DFT results

Calculations on AgInSe2 (Pm) (Pm order with 67% unlike pairs) with GGA-PBEsol yield a volumetric mass density of 5.790 g/cm3 and a mean nearest-neighbour distance of 2.603 Å. Measurements on AgInSe2 (chalcopyrite, I-42d) find a density of 5.81 g/cm³ (X-ray). Calculations on Rb4Ce3PuSe8 (#166) with HSE yield a calculated energy band gap of 2.48 eV. With r²SCAN, we obtain for silica (SiO2) (#182) an average Bader volume of Si of 2.7 Å^3 and an average Bader volume of O of 18.8 Å^3. With HSE06 with spin–orbit coupling, we obtain for the AlP/AlxGa1−xP (x = 0.625) interface on AlP(001) a conduction band offset of Al0.625Ga0.375P with respect to AlP of 0.206 eV, a valence band offset of AlP with respect to Al0.625Ga0.375P of -0.232 eV, a calculated E_g(AlP) of 2.250 eV and a calculated E_g(Al0.625Ga0.375P) of 2.224 eV. With r2SCAN with spin–orbit coupling, we obtain for C4H4O5N (#2) a bandgap (r2SCAN, SOC included) of 2.90 eV. With r²SCAN, we obtain for osbornite (titanium nitride) a room-temperature resistivity of 16.6 micro-ohm cm. Experiment gives it a resistivity of 25 μΩ cm (bulk). With r2SCAN+rVV10 with HSE06 band edges, we obtain for a N-site vacancy in C4H2Cl2N4O2 (#15) (8f (0.15, 0.16, 0.02), at equilibrium with the competing phases the host would decompose into) a defect formation energy at the valence band maximum (q = +1) of -0.53 eV and a defect formation energy at the valence band maximum (q = -1) of 4.46 eV. With r2SCAN with spin–orbit coupling, we obtain for NaNbS6 (#9) a valence-band spin splitting of 2 meV and a spin-orbit-induced spin splitting in the conduction band of 7 meV. Calculations on tellurium (Te) (#148) with r2SCAN+rVV10 yield an E_form of 0.02 eV atom⁻¹. When Te (amorphous) is measured, the formation enthalpy is 2.7 kcal/mol, or 0.117 eV/atom (298 K, amorphous precipitate). Calculations on the Ca6NbO8(110) surface (#225) (top layer half a layer of Ca, then 2 O) with r²SCAN yield an average surface stress (f_xx + f_yy)/2 (positive in tension) of 0.1 N/m. Calculations on Ca2CuScO3Se (#129) with HSE yield a calculated energy band gap of 2.60 eV. With r2SCAN+rVV10 shifted to the HSE06 gap, we obtain for Rb2LiCaBr5 (#36) a refractive index n along [100] at λ = 589 nm of 1.73, a real part of the refractive index for E ∥ b at 589 nm of 1.73 and a c-axis refractive index at 589 nm of 1.71. Calculations on tetragonal PTO with SCAN yield an average volume per atom of 12.9 A^3/atom. Experimentally, it has a volume of 12.66 Å³/atom (90 K, diffraction). With r²SCAN, we obtain for Ca2ScRuO6 (#14) a B/G of 1.86, a longitudinal elastic wave velocity (v_l) of 8.01 km/s, a shear wave velocity of 4.48 km/s, an average speed of sound of 4.99 km/s, a Θ_D of 652 K and a κ_L,min of 1.8 W m-1 K-1. Calculations on Ba2Ca2P2O (#139) with r2SCAN+rVV10 yield an O quadrupolar coupling magnitude of 0.970 MHz and a highest pure quadrupole resonance frequency of oxygen of 0.291 MHz. With r2SCAN+rVV10, we obtain for hexagonal Ta4AlC3(0001)/tetragonal Sm2O2Te(102) a shortest interfacial contact distance of 2.11 Å and an interface dipole potential of 2.62 eV.